First-principles data

Measurements on Ta2AlC (P63/mmc) find a Sommerfeld coefficient of 7.08 mJ/(mol K²) (211 MAX phase, low-temperature heat capacity). r2SCAN with the coupling to phonons gives Ta2AlC MAX phase (P6_3/mmc, #194) a γ (r2SCAN) of 3.85 mJ/(mol K²).
In experiments on RhGe (Pnma), the Sommerfeld coefficient is 3.54 mJ/(mol K²) (below 6 K, from the heat capacity, on a polycrystal). r2SCAN with the coupling to phonons gives orthorhombic RhGe (Pnma, #62) a γ (r2SCAN) of 3.46 mJ/(mol K²).
Experiment gives HfB2 (P6/mmm) a Sommerfeld coefficient of 0.999 mJ/(mol K²). r2SCAN with the coupling to phonons gives AlB2-type HfB2 a γ (r2SCAN) of 0.68 mJ/(mol K²).
Measurements on Ti3AlC2 (P63/mmc) find a Sommerfeld coefficient of 4.5 mJ/(mol K²) (MAX phase, low-temperature heat capacity). r2SCAN with the coupling to phonons predicts that Ti3AlC2 (P63/mmc) has a γ (r2SCAN) of 5.17 mJ/(mol K²).
As measured, MgB2 (P6/mmm) has a Sommerfeld coefficient of 2.7 mJ/(mol K²) (normal state, from fields up to 16 T, specific heat). r2SCAN with the coupling to phonons gives AlB2-type MgB2 (P6/mmm) a γ (r2SCAN) of 2.56 mJ/(mol K²).
In the lab, Ni3Sn (P63/mmc) shows a Sommerfeld coefficient of 9 mJ/(mol K²) (from the heat capacity, on a polycrystal). r2SCAN with the coupling to phonons predicts that orthorhombic Ni3Sn (Pmmn, #59) has a γ (r2SCAN) of 6.12 mJ/(mol K²).
Experimentally, ZrN (Fm-3m) has a Sommerfeld coefficient of 2.66 mJ/(mol K²) (nearly stoichiometric composition). r2SCAN with the coupling to phonons predicts that cubic ZrN has a γ (r2SCAN) of 2.82 mJ/(mol K²).
In experiments on LaMg (Pm-3m), the Sommerfeld coefficient is 6.8 mJ/(mol K²) (specific heat). r2SCAN with the coupling to phonons gives CsCl-type LaMg a γ (r2SCAN) of 8.69 mJ/(mol K²).